First-principles data

crystal  symmetry  case  functional  volume per atom [Å³ per atom]  expt.
La3Ac3B2N7  Cm  -  r²SCAN+rVV10  16.7  -
Na2UF6  P4/nmm  -  r²SCAN+U  13.6  Na2UF6 (P3): volume 13.01 Å³/atom (diffraction)
rock-salt zirconium(IV) carbide  Fm-3m  at 6 GPa  PET-OMAD-S (machine-learned potential)  12.4  ZrC (Fm-3m) at ambient pressure: volume 12.98 Å³/atom (298 K, diffraction)
Ag3F8  P-1  -  r2SCAN meta-GGA  15.0  Ag3F8 (P21/c): volume 13.71 Å³/atom (diffraction)
Ti2CS  P63/mmc  -1% biaxial strain in the (0001) plane  PET-OMat-S (machine-learned potential)  12.3  unstrained Ti2CS (P63/mmc): volume 12.49 Å³/atom (diffraction)
Nb2Re  Fmmm  -  r2SCAN meta-GGA  16.7  -
Pa2Ni  I4/mcm  -  r2SCAN meta-GGA  20.3  -
LiCuS  P4/nmm  -  r²SCAN+rVV10  14.2  -
GdRuC2  Cmcm  -  r2SCAN meta-GGA  13.2  -
delta′-niobium(III) nitride  P63/mmc  under biaxial strain of -1% in the (0001) plane  DFT (PBEsol)  10.3  unstrained NbN (P63/mmc): volume 10.55 Å³/atom (diffraction)
ordered SrSe0.25S0.75  Pm-3m  -  DFT (PBEsol)  27.5  -
Hf2N2S  P-3m1  at 3 GPa  DFT (PBEsol)  13.7  -
CsCl-type AgCd  -  -  SCAN  18.4  volume 18.46 Å³/atom (diffraction)
HfCoGa5  P4/mmm  -  r2SCAN meta-GGA  15.7  -
NbAlC2  P3m1  -  r2SCAN meta-GGA  12.5  -
NaCl-type cuprous iodide  -  -  r2SCAN meta-GGA  23.3  CuI (F-43m): volume 27.74 Å³/atom (diffraction)